With SCAN+rVV10, we obtain for trigonal WAlLaO6(11-20) in P312 (10.1-Å-thick slab) a surface electron affinity of 4.05 eV.

With r²SCAN+rVV10 with HSE06 band edges, we obtain for a S_{F} center in triclinic SnPF7 in P1 (1a site at x = 0.03, y = 0.95, z = 0.43, growth conditions giving the lowest defect formation energy) (remark: further charges may be stable) an E_f(q = +1, E_F = E_VBM) of 0.38 eV, an E_f(q = 0, E_F = E_VBM) of 2.22 eV and an E_f(q = -1, E_F = E_VBM) of 4.61 eV.

Calculations on L11 PdAg in R-3m with r2SCAN yield a real permittivity ε′ at 633 nm of -6.8 and an absorptive part ε_2 of the complex permittivity for 633 nm light of 15.

Calculations on monoclinic AmCN2Cl in P2_1/m with r2SCAN yield an electron effective mass m* of 9.00 mₑ.

With r2SCAN, we obtain for triclinic VTe4O12 in P1 a largest sphere-integrated spin magnetic moment of 0.70 μB.

With r2SCAN, we obtain for gamma-MgH2 in Pbcn a bulk modulus B_0 of 52 GPa. Experimentally, it has a bulk modulus of 44 GPa (295 K).

With r2SCAN, we obtain for cubic Rh2Sc in Fd-3m a bulk modulus B_0 of 189 GPa.

With HSE06 + spin-orbit coupling, we obtain for hole-type charge carriers in triclinic GaInZnSe3S in P1 a (PF/τ)_max (300 K, abs(S) ≥ 100 μV/K) of 10 ×10¹⁰ W/(m K² s).

With r2SCAN, we obtain for Sr3LaCo2H12 in Pn-3m (wavelength: 555, thickness: 200) a lowest plasma energy ħω_p over all polarisations of 1.23 eV, a principal plasma energy ratio ħω_p,mid/ħω_p,max of 1, a R at 555 nm of 17 %, a −ε′/ε″ (555 nm) of 0.00, a color coordinate L* of 48 and a redness (a*) of 5.

With r²SCAN with HSE06 band edges, we obtain for a Sn_{Be} center in monoclinic Sn2Be2As3P in C2 (growth conditions giving the lowest defect formation energy) (remark: further charges may be stable) an E_f(q = +2, E_F = E_VBM) of -0.08 eV and an E_f(q = 0, E_F = E_VBM) of 2.29 eV.

With r2SCAN, we obtain for tetragonal MnNaAs in P4/nmm (at a temperature of 300 K) a median heat-carrier speed in the most thermally conductive direction of 1.7 km s⁻¹ and a median relaxation time τ of the heat carriers in the direction of maximum thermal conductivity of 8.0 ps.

Calculations on cubic Mg4Se3O in P-43m with LDA yield a lowest optical phonon frequency at Γ (imaginary shown as negative) of 76.49 1/cm.

With HSE06, we obtain for the (10-10) surface of BaCu2GeS4 in P3121 (ending in half a plane of S over S and Cu, from the bulk band edges) a surface electron affinity of 3.08 eV.

Calculations on hole-type charge carriers in orthorhombic La3BO3N2 in Pnma with r²SCAN + spin-orbit coupling yield a (S²σ/τ)_max at T = 300 K of 4.7 ×10¹⁰ W/(m K² s), a (S²σ/τ)_max at T = 600 K of 9.6 ×10¹⁰ W/(m K² s) and a (S²σ/τ)_max at T = 900 K of 12 ×10¹⁰ W/(m K² s).

With r²SCAN+rVV10, we obtain for hexagonal AuSn(0001) on rhombohedral CaUO4(01-12) (remark: this method failed a lab check: work of separation) a work of separation of 0.72 J m⁻².

Calculations on TlAgCo2Br6 in C2/c with r²SCAN+U+rVV10 yield a 6s orbital population per Tl atom (occupied states) of 2.0, a DOS-weighted average of E − E_VBM over occupied Tl 6s states of -3.65 eV, a 6p orbital population per Tl atom (occupied states) of 0.8, a 4d orbital population per Ag atom (occupied states) of 9.9, a DOS-weighted average of E − E_VBM over occupied Ag 4d states of -1.98 eV and a 3d orbital population per Co atom (occupied states) of 7.3.

With r2SCAN, we obtain for Ta2Pd3S8 in Pbam an E(VB) − E(VB−1) of 0.00 eV.

With HSE06 + spin-orbit coupling, we obtain for hole-type charge carriers in monoclinic Zn2Cd2Te3Se in C2 an absolute Seebeck coefficient S(T = 900 K) at doping level N = 1e+18 cm⁻³ of 622 μV/K, an absolute Seebeck coefficient S(T = 900 K) at doping level N = 1e+19 cm⁻³ of 425 μV/K, an absolute Seebeck coefficient S(T = 900 K) at doping level N = 1e+20 cm⁻³ of 237 μV/K and an absolute Seebeck coefficient S(T = 900 K) at doping level N = 1e+21 cm⁻³ of 93 μV/K.

With r2SCAN, we obtain for tetragonal Al4CuPt3Sr2 in P-4m2 an EFG V_zz (Sr) of 2.61 ×10²¹ V/m², an asymmetry parameter η of the Sr EFG tensor of 0.33, a modulus of the strontium nuclear quadrupole coupling e²Qq/h of 19.3 MHz, a max. NQR freq. (Sr) of 3.18 MHz, an EFG V_zz (Cu) of 3.88 ×10²¹ V/m² and an asymmetry parameter η of the Cu EFG tensor of 0.00.

Calculations on a neutral P vacancy in GaAlP2 in P-4m2 (P-rich) with r2SCAN yield a formation energy without structural relaxation of 4.57 eV and a Δμ_tot of 1 μB.

With PBEsol+D3(BJ), we obtain for a neutral V_{Te} center in orthorhombic Ga4TeSe3 in Pmn2_1 (32-atom simulation cell, with respect to the elemental phases) (remark: doubtful: it includes the strain energy of another functional's geometry) an E_f of 2.68 eV.

Calculations on amorphous hafnium lanthanum oxynitride (Hf0.6La0.4O1.47N0.22) with r²SCAN with HSE06's shift (remark: a learned potential made the glass) yield a theoretical E_g (Tauc) of 4.211 eV and a refractive index at 633 nm of 2.167.

Calculations on the (F_{N}–H_{i}) defect complex in α-GaN with HSE06 yield a total magnetisation (charge state +3) of 0 μB and a total magnetisation (charge state +1) of 0 μB.

Calculations on tetragonal WHf2Zr in P4/mmm with PBEsol yield a lowest optical phonon frequency at Γ (imaginary shown as negative) of 86.43 1/cm.